Calculated properties

We ran r2SCAN on BiMg$_{3}$Y$_{4}$ (R$\bar{3}$m, #166) and found that its bare plasma frequency ω$_{pl}$ is 3.16 eV, its RMS Fermi velocity is 3.90 ×10⁵ m/s, its ρλ is 20.9 ×10⁻¹⁶ Ω m², its minimum plasma frequency is 2.89 eV, its largest principal value of ω$_{p}$ is 3.28 eV and its product of resistivity and electron mean free path along the most favourable axis is 19.4 ×10⁻¹⁶ Ω m².
We ran BEEF-vdW on the (110) face of AlCo$_{2}$Si (Fm$\bar{3}$m, #225) (5.9 Å thick film) (remark: doubtful: it includes the strain energy of another functional's geometry) and found that its surface energy σ is 1.74 J/m².
When Ca2RhCuN (P4/mmm) is calculated with r2SCAN, the enthalpy of formation is -0.48 eV atom⁻¹.
When Ru$_{4}$NbHfTi$_{2}$ (P4/mmm, #123) is calculated with rev-vdW-DF2, the near-Fermi-level density of states (DOS, window half-width ≈ 0.2 eV) is 0.578 states/eV per atom.
We ran r2SCAN on Li$_{3}$CmSb$_{2}$ (P$\bar{3}$m1, #164) and found that its DFT+SOC formation energy is -0.920 eV atom⁻¹ and its Fermi-level DOS including spin-orbit effects is 0.04 per eV per atom.
When Co4PtPd2Ni3 (P4mm) is calculated with PBEsol, the elastic modulus C$_{13}$ is 189.1 GPa, the elastic modulus C$_{33}$ is 284.2 GPa, the elastic modulus C$_{44}$ is 135.3 GPa, the largest on-site spin moment is 1.865 μB, the VRH Poisson's ratio is 0.311 and the longitudinal wave velocity of the polycrystalline aggregate is 5.611 km/s.
We ran r2SCAN on LiCs$_{2}$PO$_{4}$ (Cmc2$_{1}$, #36) and found that its static dielectric constant κ is 7.4.
When Mn$_{4}$GeSe$_{8}$ (F$\bar{4}$3m, #216) is calculated with r²SCAN + spin-orbit coupling, the spin magnetization μ₀M is 0.60 T.
When Pm-3m PrMg(110) on I4/mmm TaNi2(110) is calculated with r²SCAN+rVV10, the work per unit area to separate the interface into two free surfaces is 2.85 J/m², the shortest interatomic distance across the interface is 2.55 Å and the work function difference (PrMg minus TaNi$_{2}$) is -1.38 eV.
We ran GW (G0W0 from r²SCAN) on MoTeSe (R3m, #160) and found that its calculated E$_{g}$ (direct) is 1.59 eV, its quasiparticle weight at the valence band maximum is 0.73, its Z factor at the conduction band edge is 0.75, its calculated E$_{gap}$ with SO coupling is 1.03 eV and its calculated smallest direct gap including spin–orbit coupling (SOC) is 1.46 eV.
When La3PdAg2In3 (P-62m) is calculated with r2SCAN (remark: metallic, and in good metals electrons carry most of the heat), the B/G ratio is 2.74, the longitudinal sound velocity v$_{L}$ is 3.58 km/s, the transverse sound velocity is 1.77 km/s, the mean sound speed is 1.99 km/s, the θ$_{D}$ is 202 K and the theoretical minimum κ$_{L}$ is 0.46 W/(m K).
When Ge(SO3)2 (P21/c) is calculated with r2SCAN, the incompressibility is 46 GPa.
When C4HN5 (P21/c) is calculated with r²SCAN+rVV10, the zz component of the H electric-field-gradient tensor in its principal axis system is 3.00 ×10²¹ V/m², the EFG asymmetry (H) is 0.13, the abs(C$_{Q}$) for H is 0.207 MHz and the highest H NQR frequency is 0.162 MHz.
We ran B3LYP on K3Cu3Th2S7 (Cmcm) and found that its calculated E$_{g}$ (direct) is 2.90 eV. Experimentally, K3Cu3Th2S7 (Cmcm) has an optical gap of 2.49 eV (at an unstated temperature, by optical spectroscopy).
We ran r2SCAN on AlCsO$_{2}$ (Fd$\bar{3}$m, #227) and found that its mass density is 4.75 g cm⁻³, its E$_{compound}$ − E$_{competing}$ phases is -162 meV/atom and its cohesive energy of the solid is 5.26 eV atom⁻¹.
When Ti$_{4}$InN$_{5}$ (C2/m, #12) is calculated with r2SCAN, the mass density is 5.54 g cm⁻³, the E$_{compound}$ − E$_{competing}$ phases is 39 meV/atom, the cohesive energy of the solid is 6.07 eV atom⁻¹ and the total density of states (TDOS) at E$_{F}$ is 0.31 per eV per atom.
We ran r²SCAN with HSE06 band edges on La on Ca's site in Ca2VO4Cl (Pbcm) (site 4d at 0.36 0.53 0.25, in the growth that favours it most) (remark: further charges may be stable) and found that its defect formation energy at mid-gap is -0.78 eV.
We ran r2SCAN on the (213) face of anatase-type ZrO$_{2}$ and found that its surface energy σ is 1.22 J/m². Experiment gives ZrO2 (amorphous) a mean surface energy of 0.7 J/m² (surface enthalpy, derived from experimental data).
We ran r2SCAN on Ca3Mg2In3 (Immm) and found that its In 5s PDOS per atom integrated over occupied states is 1.6, its In 5s-band center vs. E$_{F}$ (occupied states) is -5.31 eV, its In 5p PDOS per atom integrated over occupied states is 3.2 and its In 5p-band center vs. E$_{F}$ (occupied states) is -1.72 eV.
We ran r²SCAN+rVV10 on AgLaCaSe$_{2}$S (Cmcm, #63) and found that its d$_{NN}$(Ag–S) is 2.57 Å, its d$_{NN}$(Ag–Se) is 2.61 Å, its d$_{NN}$(Ca–S) is 2.89 Å and its d$_{NN}$(La–S) is 2.98 Å.
We ran r²SCAN+rVV10 on Si2Se3 (C2) and found that its average volume per atom is 26.3 A^3/atom.
We ran r2SCAN on Ga$_{4}$Zn$_{4}$Ba$_{3}$ (Immm, #71) and found that its intensity reflection coefficient at 450 nm is 46 %, its intensity reflection coefficient at 550 nm is 47 %, its intensity reflection coefficient at 633 nm is 51 % and its intensity reflection coefficient at 650 nm is 52 %.
When ordered Sr$_{0.2}$Ca$_{0.8}$O (C2/m, #12) is calculated with rigid-ion Morse (force field), the average volume per atom is 14.2 A^3/atom.
We ran HSE06 on the (100) surface of MgCdZn2O4 (I-4m2) (8.8 Å film) and found that its surface energy σ is 0.57 J/m².
We ran r2SCAN on NaLa2Zr2Ta3S10 (Cm) and found that its enthalpy of formation is -1.71 eV atom⁻¹.
We ran r²SCAN+rVV10 on ML antimony telluride/Ti$_{2}$CCl$_{2}$ and found that its unrelaxed W$_{sep}$ is 0.230 J/m², its height of the monolayer above the substrate surface is 3.57 Å, its WF of the contact is 4.65 eV and its vacuum level change (sheet-covered minus bare surface) is 0.0421 eV.
We ran GAM on c-Zr$_{3}$N$_{4}$ (I$\bar{4}$3d, #220) and found that its lowest zone-centre optic mode frequency (negative when imaginary) is 107.0 cm-1.
We ran r2SCAN on the (101) face of Ta$_{2}$O$_{5}$ (I$\bar{4}$m2, #119) and found that its surface energy σ is 1.27 J/m².
When KLiPa2S6 (R3) is calculated with r²SCAN+rVV10, the calculated E$_{g}$ (direct) is 1.86 eV and the calculated E$_{gap}$ with SO coupling is 1.57 eV.
We ran r2SCAN on In$_{3}$La$_{2}$Ge$_{3}$ (Pmmm, #47) and found that its In 5p PDOS per atom integrated over occupied states is 1.7, its In 5p-band center vs. E$_{F}$ (occupied states) is -3.03 eV, its Ge 4s PDOS per atom integrated over occupied states is 1.5, its Ge 4s-band center vs. E$_{F}$ (occupied states) is -7.91 eV, its Ge 4p PDOS per atom integrated over occupied states is 2.5 and its Ge 4p-band center vs. E$_{F}$ (occupied states) is -2.37 eV.
We ran r²SCAN+rVV10 on Y$_{4}$SbTe$_{2}$Se (P2/m, #10) and found that its d$_{NN}$(Y–Se) is 2.89 Å, its d$_{NN}$(Y–Sb) is 2.99 Å and its d$_{NN}$(Y–Te) is 3.08 Å.
When Au2InGaSe2Te2 (C2) is calculated with r2SCAN, the lowest zone-centre optic mode frequency (negative when imaginary) is -29.12 cm-1.